formula  space group  theory  remark  formation energy [eV per atom]  experiment
Sn4Rh5CoLa4  Pm  BEEF-vdW  doubtful: it includes the strain energy of another functional's geometry  -0.6  -
NiMn  P4/mmm  r2SCANh  -  -0.4  -
Th2N2Po  I4/mmm  r²SCAN  -  -2.0  -
ZnMgAg2Pd4  P4/mmm  GGA-PBEsol  -  -0.4  -
IrGe  F-43m  MACE-MPA-0 (machine-learned potential)  -  0.1  IrGe (Pnma): formation enthalpy -66.2 kJ/mol (by direct synthesis calorimetry)
CeCa4N4  C2/m  r²SCAN  -  -1.2  -
β-Ga2O3  -  HSE  -  -2.0  formation enthalpy -261 kcal/mol (298 K)
Ga8Pd2Co3  Cmmm  r²SCAN  -  -0.3  -
Hg2SeTe  C2  GGA-PBEsol  -  -0.2  -
Ga2Pt4HfY  P-6m2  HSE  doubtful: it includes the strain energy of another functional's geometry  -1.2  -
Fe7V6  R-3m  r²SCAN  -  0.0  -
Pb4ZnSe2Te3  I-4m2  MACE-MPA-0 (machine-learned potential)  -  -0.3  -
BiSr2AsO2Te3  Cm  SevenNet-l3i5 (machine-learned potential)  -  -1.3  -
Ga3AgNd  I4mm  r2SCAN+rVV10  -  -0.5  -
L21 FeNi2Si  -  r²SCAN  -  -0.3  -
InZr4MgC2  P-6m2  DFT-LDA  -  -0.6  -